{"formula": "LaLuO3", "sg": "Pnma", "case": "+2% uniaxial strain along [100]", "observed": "LaLuO3 (Pnma): optical gap 5.6 eV (at an unstated temperature, on a single crystal)", "xc": "DFT-r2SCAN", "calculated band gap [eV]": 4.62}
{"formula": "Ag(111) on YF3(010) (β-YF3 structure)", "xc": "r2SCAN+rVV10", "spacing [Å]": 2.64}
{"formula": "monoclinic Ir3RuBa2O12", "sg": "Cm", "case": "Ru-99 Mossbauer data", "xc": "DFT-r2SCAN", "isomer shift against Ru metal (Ru) [mm/s]": 0.09, "quadrupole coupling (Ru) [mm/s]": 0.18, "field gradient Vzz (Ru) [×10²¹ V/m²]": 2.32, "field gradient's asymmetry (Ru)": 0.05}
{"formula": "PrFe4P12", "sg": "Im-3", "xc": "vdW-DF2", "elastic constant C33 [GPa]": 245, "elastic constant C44 [GPa]": 95.3, "elastic constant C66 [GPa]": 95.3}
{"formula": "tetragonal CoV2Ti2", "sg": "I4/mmm", "xc": "DFT-r2SCAN", "interband ε2 (0.5 eV)": 81, "interband ε2 (0.75 eV)": 49, "interband ε2 (1 eV)": 36, "interband ε2 (1.25 eV)": 32, "interband ε2 (1.5 eV)": 31, "interband ε2 (2 eV)": 27}
{"formula": "alpha-quartz SiO2", "sg": "P3221", "case": "Ge on Si's site next to Mg on Si's site", "xc": "PBE0", "remark": "the host may rearrange around Mg_Si(0)", "binding energy (positive if they attract) (Ge_Si(0) + Mg_Si(0) → Ge_Si–Mg_Si(0)) [eV]": 0.23}
{"formula": "Ba3Rh(CN)3", "sg": "P63/m", "case": "electrons", "xc": "r2SCAN with spin–orbit coupling", "remark": "The undoped crystal's own electrons and holes change the coefficient by 10 μV/K or more up to 10¹⁸ per cm³ at 600 K and up to 10¹⁹ at 900 K, and the second set's often at heavier doping and lower temperature too. Those values hang on the gap, and on giving electrons and holes the same relaxation time. r2SCAN usually makes a gap too narrow. HSE06 gives these bands a gap of 0.97 eV", "highest power factor over relaxation time (300 K) [×10¹⁰ W/(m K² s)]": 4.0, "highest power factor over relaxation time (600 K) [×10¹⁰ W/(m K² s)]": 11, "highest power factor over relaxation time (900 K) [×10¹⁰ W/(m K² s)]": 18}
{"formula": "trigonal Mo2SiS6", "sg": "P-3m1", "xc": "G0W0 with spin-orbit coupling", "calculated band gap [eV]": 1.33}
{"formula": "SrPt2ZnGa", "sg": "I-4m2", "xc": "DFT-r2SCAN", "permittivity at 633 nm (ε1)": -5.7, "permittivity at 633 nm (ε2)": 13}
{"formula": "Zr2Au4Cd3", "sg": "P-3m1", "xc": "PET-MAD-S 1.6 (machine-learned potential)", "shear modulus (Hill average) [GPa]": 22.27, "Young's modulus (Hill average) [GPa]": 62.41, "elastic constant C11 [GPa]": 164.2, "elastic constant C12 [GPa]": 91.00, "elastic constant C13 [GPa]": 75.67, "elastic constant C33 [GPa]": 143.3}
{"formula": "orthorhombic IrRu7O16", "sg": "Immm", "case": "at 300 K", "xc": "DFT-r2SCAN", "frequency below which heat is carried (50%) [cm-1]": 89, "frequency below which heat is carried (90%) [cm-1]": 205}
{"formula": "Li3NpPu2Te6", "sg": "C2/m", "xc": "r2SCAN+rVV10", "cohesive energy [eV/atom]": 4.00, "density [g/cm³]": 7.03, "formation energy with spin-orbit coupling [eV/atom]": -1.278}
{"formula": "Na2TlCrF8", "sg": "Cmmm", "xc": "r2SCAN+U shifted to the HSE06 gap", "onset of direct absorption at 1 per μm [eV]": 4.09, "calculated onset above band gap [eV]": 0.80, "direct absorption at 589 nm [per μm]": 0.00, "efficiency of an ideal solar cell 0.5 μm thick by direct absorption [%]": 0.2}
{"formula": "tetragonal InMgAgF6", "sg": "P42nm", "xc": "DFT-r2SCAN", "formation energy [eV per atom]": -2.75}
{"formula": "monoclinic BaNbO16I5", "sg": "Cc", "xc": "DFT-r2SCAN", "energy above hull [meV/atom]": 0.0, "cohesive energy [eV/atom]": 3.61, "density [g/cm³]": 5.12, "formation energy with spin-orbit coupling [eV/atom]": -0.982}
{"formula": "tetragonal Ru2NpSi2", "sg": "I4/mmm", "xc": "DFT-r2SCAN", "resistivity times mean free path along worst axis [×10⁻¹⁶ Ω m²]": 25.1}